Calculations on CoF3 [C2/c] with r2SCAN linear response yield a mean-field Néel temperature by linear response of 471 K.

Calculations on Pd2CoGa [I4/mmm] (double counting: fixed, kelvin: 600) with PBEsol+DMFT at 600 K with a fixed double counting, paramagnetic yield a paramagnet's gap by DMFT of 0.0 eV, a paramagnet's largest lasting local moment along one axis by DMFT of 1.8 μB and a largest instantaneous local moment along one axis by DMFT of 1.95 μB.

Measurements on SrS (Fm-3m) find a volume of 27.26 Å³/atom (diffraction). Calculations on NaCl-type strontium sulfide with r2SCAN meta-GGA yield a volume of 27.6 Å³ per atom.

With r2SCAN+rVV10, we obtain for CsTl2NbSe4 [I-42m] a density of 5.94 g/cm³, an energy above competing phases of 12 meV/atom and a cohesive energy of 3.79 eV/atom.

Experimentally, BeO (P63mc) has a band gap of 10.6 eV. Experimentally, BeO (wurtzite, P63mc) has a density of 3.01 g/cm³ (X-ray density). With HSE06 hybrid DFT, we obtain for rock-salt beryllium oxide a calculated least direct gap of 10.83 eV and a density of 3.54 g/cm³.

With HSE06+D3, we obtain for YMg2Se2I3 [C2/m] a calculated band gap of 1.87 eV.

Calculations on tetragonal GeNaZn [P4/nmm] with r2SCAN meta-GGA yield a resistivity times mean free path, ρλ (along c) of 49.00 10⁻¹⁶ Ω m², a Poisson's ratio (Hill average) of 0.271, a longitudinal speed of sound in a polycrystal of 3.849 km/s, a transverse speed of sound in a polycrystal of 2.158 km/s and an elastic Debye temperature of 262.9 K.

Calculations on NbTiMo2 [Cmmm] with r2SCAN meta-GGA yield a lowest optical phonon at the zone centre (negative if imaginary) of 81.42 cm⁻¹.